HSE06 hybrid DFT run on triclinic Sr₄PtZr₃O₁₂ (P-1, no. 2) finished: calculated direct band gap = 3.55 eV, calculated band gap including spin-orbit coupling = 3.36 eV, calculated lowest direct bandgap including spin-orbit interaction = 3.55 eV
MACE-MPA-0 (machine-learned potential) run on TiVSi (P4/nmm), -2% uniaxial strain along [100] finished: softest optical mode frequency at q = 0 (negative if unstable) = 153.4 cm^-1
r²SCAN with spin–orbit coupling run on trigonal Bi₂Sn₂Se₅ (P-3m1, no. 164) (remark: The undoped crystal's own electrons and holes change the coefficient by 10 μV/K or more up to 10¹⁹ per cm³ at 300 K, up to 10²⁰ at 600 K and up to 10²⁰ at 900 K, and the second set's often at heavier doping and lower temperature too. Those values hang on the gap, and on giving electrons and holes the same relaxation time. r2SCAN usually makes a gap too narrow. HSE06 gives these bands a gap of 0.14 eV) finished: undoped electrical conductivity over relaxation time along the a axis at 300 K = 0.84 ×10¹⁸ per Ω m s, undoped electrical conductivity over relaxation time along the a axis at 600 K = 3.4 ×10¹⁸ per Ω m s, undoped electrical conductivity over relaxation time along the a axis at 900 K = 7.5 ×10¹⁸ per Ω m s, intrinsic σ/τ along c at 300 K = 0.86 ×10¹⁸ per Ω m s, intrinsic σ/τ along c at 600 K = 2.5 ×10¹⁸ per Ω m s, intrinsic σ/τ along c at 900 K = 4.1 ×10¹⁸ per Ω m s
r2SCAN meta-GGA run on NbPd3Al2 (P4/mmm) finished: unscreened Drude plasma frequency ħω_p = 6.42 eV, lowest principal unscreened plasma frequency = 5.51 eV, lowest plasmon energy = 16.84 eV, −ε′/ε″ (633 nm) = 0.63, solar absorptance α_s (opaque) = 35 %, daylight transmittance of a 10 nm film = 42 %
HSE06 hybrid DFT run on monoclinic C₁₀H₁₈Cl₂O₂ (P2₁, no. 4) finished: calculated energy gap = 6.47 eV
r2SCAN meta-GGA run on tetragonal Pd₅PtAs (P4/mmm, no. 123) finished: shear modulus G = 52.7 GPa, Young's modulus = 144 GPa, Poisson's ratio = 0.37, calculated density = 12.2 g/cm^3, bulk modulus B = 181 GPa, A^U = 0.56
r2SCAN meta-GGA run on wakefieldite (yttrium vanadate) finished: static ε_r = 11.1; vs lab value: static permittivity 11.03 (polycrystal, microwave TE01δ resonator)
HSE06 hybrid DFT run on B4AlN2As3 (R3m) finished: heat of formation = -0.22 eV per atom
r2SCAN meta-GGA run on NaNp5S8 (I-4) finished: energy separation to the next valence band of the same spin = 0.04 eV
HSE06 hybrid DFT run on (10-10)-oriented trigonal CaMg₂Bi₂ surface (P-3m1, no. 164), a half-occupied layer of Ca termination above MgBi, from the bulk band edges finished: surface ionization energy = 3.24 eV
r²SCAN+rVV10 run on Na4SnSe4 (P-421c), at 300 K finished: intragrain lattice thermal conductivity along a for a grain size of 100 nm = 0.74 W/m·K, κ_L ∥ b (within one 100 nm grain) = 0.74 W/m·K, lattice thermal conductivity κ_L of an individual 100 nm crystallite along the c axis = 0.72 W/m·K
r2SCAN meta-GGA run on triclinic Ag₂CuAuF₆ (P-1, no. 2) finished: effective mass of electrons = 4.40 m0
r²SCAN+rVV10 shifted to the HSE06 gap run on NiAs-type magnesium telluride finished: ordinary index n_o at 589 nm (E ⊥ c) = 3.09, n_c(589 nm) = 3.12
r2SCAN meta-GGA run on La4IrPt (C2/m) finished: single-crystal elastic constant C11 = 41.2 GPa, single-crystal elastic constant C12 = 41.0 GPa, single-crystal elastic constant C13 = 28.3 GPa, single-crystal elastic constant C22 = 59.0 GPa, single-crystal elastic constant C23 = 26.2 GPa, single-crystal elastic constant C33 = 73.4 GPa
HSE06 with spin–orbit coupling run on orthorhombic Mg₂CdTeSe₂ (Cmc2₁, no. 36), electrons in the conduction band finished: Seebeck coefficient (1e+18 cm⁻³ doping, 300 K) = -276 uV/K, Seebeck coefficient (1e+19 cm⁻³ doping, 300 K) = -108 uV/K, Seebeck coefficient (1e+20 cm⁻³ doping, 300 K) = -28 uV/K
r2SCAN meta-GGA run on orthorhombic La₂Al₃Si (Pmm2, no. 25) finished: absorption cross section per unit volume of a small sphere in water from 400 to 700 nm = 15 μm²/μm³, absorption cross section per unit volume of a small sphere in water from 700 to 1350 nm = 4.1 μm²/μm³